Calculated properties

With r²SCAN+rVV10, we obtain for r-BS [R-3m] a theoretical band gap of 2.2 eV. Measurements on it find a band gap of 3.1 eV (rhombohedral layered r-BS, powder, 300 K, UV-visible absorption spectroscopy).